DFT results

r2SCAN run on Nb6InSb in Pm-3 finished: normalized volume derivative of the magnetic moment, (V/M)(dM/dV) = 3.50, bulk modulus B = 170 GPa
r2SCAN+U run on gillespite-type CaCrSi4O10 finished: nearest-neighbour bond length d(Si–O) = 1.59 Å, nearest-neighbour bond length d(Cr–O) = 2.00 Å, nearest-neighbour bond length d(Ca–O) = 2.35 Å
r2SCAN run on alpha-strontium metasilicate in #15, neutral Si vacancy, 4e site (0, 0.83, 0.25), under Si-rich conditions finished: ΔEf = 11.8 eV
r2SCAN+rVV10 run on Hg5At2 in #12 finished: E_hull = 9 meV atom⁻¹, D_calc = 10.51 g/cm^3, formation energy with SOC = -0.055 eV/atom
r2SCAN run on Y4Ni2SnGe4 in #12 finished: bulk elastic modulus = 93 GPa
r2SCAN run on θ-Ni2Si in P63/mmc finished: atomic volume = 11 Å³/atom; vs expt.: volume = 10.22 Å³/atom (diffraction)
r2SCAN+U run on ZnCoGeO4 in #91 finished: G-modulus = 78.3 GPa, elastic modulus = 206 GPa, Poisson coefficient = 0.32, D_calc = 5.96 g/cm^3, bulk modulus B = 186 GPa, elastic anisotropy (universal index) = 0.59
r2SCAN run on Y3Mg7 in C2/m finished: elastic stiffness constant C46 = -7.1 GPa
r2SCAN+rVV10 run on MoTi2S4Se2 in #164 finished: ΔHf = -1.2 eV/atom
r2SCAN run on Li24V8O31(O2) in #8 finished: self-trapping energy for holes = 1.16 eV, self-trapped hole level depth = 2.37 eV
r2SCAN run on Sc9Mg3O2 in #164 finished: atomic volume = 20 Å³/atom
r2SCAN with HSE06 band edges run on La2MgTiO6 in P21/c, N on O's site, site 4e at 0.26 0.71 0.04, in the growth that favours it most (remark: further charges may be stable) finished: ΔEf(q = +3) with the Fermi energy at the VBM = -1.97 eV, ΔEf(q = +2) with the Fermi energy at the VBM = -0.72 eV, ΔEf(q = +1) with the Fermi energy at the VBM = 0.84 eV, ΔEf(q = 0) with the Fermi energy at the VBM = 2.18 eV, ΔEf(q = -1) with the Fermi energy at the VBM = 3.98 eV
r2SCAN run on Ti3Mn2Si3 in Cmcm finished: occupation n_3d per Ti atom = 3.0, EF-referenced center of mass of the occupied Ti 3d partial DOS = -1.82 eV, occupation n_3d per Mn atom = 5.9, EF-referenced center of mass of the occupied Mn 3d partial DOS = -2.41 eV, occupation n_3p per Si atom = 3.2, EF-referenced center of mass of the occupied Si 3p partial DOS = -3.60 eV
r2SCAN+rVV10 run on SrO(100)/Sr3GeO(010) junction finished: minimum interfacial distance = 2.38 Å, interface dipole (ID) = -1.00 eV
r2SCAN run on M-ytterbium tantalate finished: width of the fully spin-polarized energy window below the VBM = 0.28 eV, CBM offset between the two spin channels = 3.43 eV
r2SCAN run on Nb2IrRh in #123, neutral Rh on the Ir site, relative to the pure elements, supercell of 32 atoms finished: ΔEf = 0.3 eV